Computed values

When F₇K₃Mg₂ (I4/mmm) is calculated with r2SCAN meta-GGA, the a-axis length is 3.960 Å, the length of lattice vector c is 21.04 Å, the ρ is 3.009 g/cm³, the average nearest-neighbor distance is 2.158 Å, the shortest center-to-vertex distance in the K coordination polyhedron is 2.624 Å and the longest K–neighbour distance in the first coordination sphere is 2.802 Å.
When m-HfO₂ is calculated with GGA-PBEsol, the a-axis length is 5.097 Å, the length of lattice vector c is 5.267 Å and the β is 99.65 degrees. In the lab, it shows a = 5.117, b = 5.175, c = 5.291 Å (on the paper's own axes).